SbAsP2 (R3m, #160) / r²SCAN+rVV10 / volume: 22 Å³ per atom
strontium yttrium tantalate (Sr2YTaO6) (P21/c, #14), under 8 GPa pressure / PBEsol / volume: 13 Å³ per atom; vs lab value: Sr2YTaO6 (P21/c) at ambient pressure: volume 14.04 Å³/atom (293 K, diffraction)
Ti8NiRh3 (P4/mmm, #123) / r2SCAN / volume: 15 Å³ per atom
YScCo2Ge2 (P-3m1, #164) / r2SCAN / volume: 17 Å³ per atom
Ta2NiB2 (P4/mbm, #127) / r2SCAN / volume: 11 Å³ per atom
GdMoO4Cl (C2/m, #12) / r²SCAN+U / volume: 18 Å³ per atom
ZrNbO3N (P-1) / r2SCAN / volume: 11 Å³ per atom
Mn2RhAuSb2 (P-4m2, #115) / MACE-MPA-0 (machine-learned potential) / volume: 21 Å³ per atom
BeGa2S4 (I-4, #82) / r²SCANh / volume: 19 Å³ per atom
InNbS2 (P-6m2) / r²SCAN+rVV10 / volume: 20 Å³ per atom
Mg6Ir2Pt (P-3m1, #164) / r2SCAN / volume: 16 Å³ per atom
Cd2Mg2SSe3 (Amm2, #38) / r2SCAN / volume: 27 Å³ per atom
InIr4Se8 (F-43m, #216) / r2SCAN / volume: 23 Å³ per atom
Cs3SrCd2Cl9 (P-3m1, #164) / r²SCAN+rVV10 / volume: 31 Å³ per atom
Sc6P2S (P21/c, #14) / r2SCAN / volume: 20 Å³ per atom
Sc2In4TeS7 (Pm, #6) / rev-vdW-DF2 / volume: 26 Å³ per atom
C3H12GaN (R3m, #160), under 4 GPa pressure / PET-MAD-S 1.6+D3(BJ) (machine-learned potential) / volume: 7 Å³ per atom; vs lab value: C3H12GaN (R3m) at ambient pressure: volume 9.78 Å³/atom (150 K, diffraction)
Ca2Pb3O8 (C2/m, #12), under 5 GPa pressure / r²SCAN+rVV10 / volume: 14 Å³ per atom
Al15As17S48 (Cm, #8), spin polarization neglected / optB86b-vdW / volume: 22 Å³ per atom
ScTi (P-6m2), 1 + 1 superlattice / r2SCAN / volume: 21 Å³ per atom
DyVO4 (I41/amd) / r²SCAN, at 300 K with vibrations / volume: 13 Å³ per atom; vs lab value: volume 13.34 Å³/atom (diffraction)
Pd6BiAs (R-3m, #166) / r2SCAN / volume: 16 Å³ per atom
silver tantalate (AgTaO3) (C2/m, #12) / MACE-MPA-0 (machine-learned potential) / volume: 15 Å³ per atom; vs lab value: AgTaO3 (R3c): volume 12.10 Å³/atom (diffraction)
BeAl2SiO6 (P-1, #2) / r²SCAN+rVV10 / volume: 10 Å³ per atom